Simulation summary

FeSe2 [Pa-3] by DFT (r2SCAN) => ΔEf -0.3 eV/atom; vs experimental value: FeSe2 (Pnnm): formation enthalpy = -108.7 kJ/mol (298 K)
AsCo [Pnma, no. 62] by a learned potential, quasi-harmonic to first order, on a structure that the potential relaxed and DFT didn't => αL (directional avg., 300 K, ML potential) 11.8 ppm/K, Grüneisen γ (300 K, ML potential) 1.87, MLIP-predicted isochoric thermal pressure coefficient at 300 K 5.41 MPa/K, lattice thermal expansion coefficient (1/a)(da/dT) at 300 K with an ML potential 5.3 ppm/K, linear thermal expansivity parallel to b at T = 300 K (machine-learned force field) 11.1 ppm/K, thermal expansion coefficient along the c axis at 300 K from a machine-learned potential 19.1 ppm/K
BiBr2I4Mo [C2, no. 5] by r2SCAN+rVV10 => net magnetization 0.0 μB per atom
AgBaO2 [P4/mmm, no. 123] by r2SCAN+rVV10 => ΔEf -1.7 eV/atom
In2S3 [R-3m, no. 166], freestanding sheet, layer number N = 1 by PBE+D3(BJ) => cleavage energy Ecl 0.3 J m-2
Hg4Nb3S6 [P-62m, no. 189] by r2SCAN+rVV10 => volumetric mass density 8.12 g/cm³, ΔE vs. competing phases -23 meV atom⁻¹, cohesive energy (E_coh) 4.10 eV/atom, D(EF) 0.40 per eV per atom
F6La3N [Imm2, no. 44] by G0W0@HSE06 => min. Eg^dir (G0W0, HSE06 start) 5.25 eV, Eg^dir − Eg (HSE06+G0W0) 0.02 eV
MgS2SeZn2 [I-4m2, no. 119] by GLLB-SC => calculated electronic band gap 3.6 eV
NdBO3 [Pnma] by DFT (r2SCAN) => αV/3 at 300 K (r2SCAN, full QHA) 12.7 ppm/K, r²SCAN fraction of the positive part of CTE(300 K) compensated by modes with γi < 0 0.0 %
Heusler Cu2InTi by PET-OMAD-S (machine-learned potential) => average volume per atom 15 Å3/atom; vs experimental value: volume = 15.05 Å³/atom (diffraction)
As2Cs2Sn [Ibam, no. 72], temperature: 300 by DFT (r2SCAN) => lattice contribution to the thermal conductivity at 300 K, maximized over direction (Boltzmann equation, r2SCAN functional) 1.28 W/(m K), r2SCAN-BTE orientationally averaged lattice thermal conductivity at 300 K in the isotopically pure limit 0.69 W/(m K), four-phonon (4ph) share of scattering among the phonons responsible for heat transport at 300 K from the Peierls–Boltzmann equation in r2SCAN 14 %, Λ50 at 300 K (phonon BTE, r2SCAN) 6.7 nm
rock-salt BrRb [Fm-3m, no. 225] by DFT-PBEsol => calculated electronic band gap 4.2 eV; vs experimental value: band gap = 7.51 eV (NaCl structure)
AlCdLa [Imma, no. 74] by DFT-PBE => ΔEf -0.4 eV/atom
AgIn2LiS4 [I-4, no. 82] by r2SCANh => average volume per atom 24 Å3/atom
LiLuO2 [Pnma, no. 62] by hybrid DFT (HSE06) => calculated electronic band gap 6.1 eV
B11 ZrAg [P4/nmm], at 6 GPa by DFT-PBEsol => phonon-limited in-plane resistivity ρab at 300 K 12.62 μΩ·cm, phonon-limited electrical resistivity ρc at 300 K 13.91 μΩ·cm, λ 0.260, mean free path of electrons at 300 K 10.03 nm